DFT results

[GGA-PBEsol] AlB2-type titanium diboride in P6/mmm, +2.4% uniaxial strain along [1-100], other dimensions held: electron-phonon resistivity at 300 K = 7.0 micro-ohm cm [experiment: unstrained TiB2 (P6/mmm): resistivity 7 μΩ cm]
[GGA-PBE] hcp thallium: lowest ω_opt(Γ) (< 0 if imaginary) = 30.21 1/cm
[GGA-PBE] bcc tantalum: average volume per atom = 18.3 Å³ per atom [experiment: volume 18.06 Å³/atom (diffraction)]
[r²SCAN] Hf3HF11 in Iba2: crystallographic density Dx = 6.71 g/cm³, E_coh = 5.77 eV/atom
[r2SCAN+rVV10] H2O in Cmc21: crystallographic density Dx = 1.01 g/cm³, formation energy with respect to competing phases = -343 meV per atom, E_coh = 3.57 eV/atom [experiment: density 0.92 g/cm³ (ice XI (orthorhombic)); H2O (hexagonal, P63/mmc): cohesive energy 3.3365 eV per atom (0 K)]
[GGA-PBEsol] SrIn3 in Pm-3m: crystallographic density Dx = 6.66 g/cm³, D(EF) = 0.47 per eV per atom
[GGA-PBEsol] PrPd2Hg4Tl3 in Amm2: mean linear thermal expansion coefficient at 300 K (full QHA, PBEsol) = 29.1 ×10⁻⁶ K⁻¹, absolute ratio of negative- to positive-Grüneisen mode contributions to thermal expansion at 300 K (PBEsol) = 0.0 %
[HSE] MgCdSiS4 in I-4: calculated direct gap Eg^dir = 4.26 eV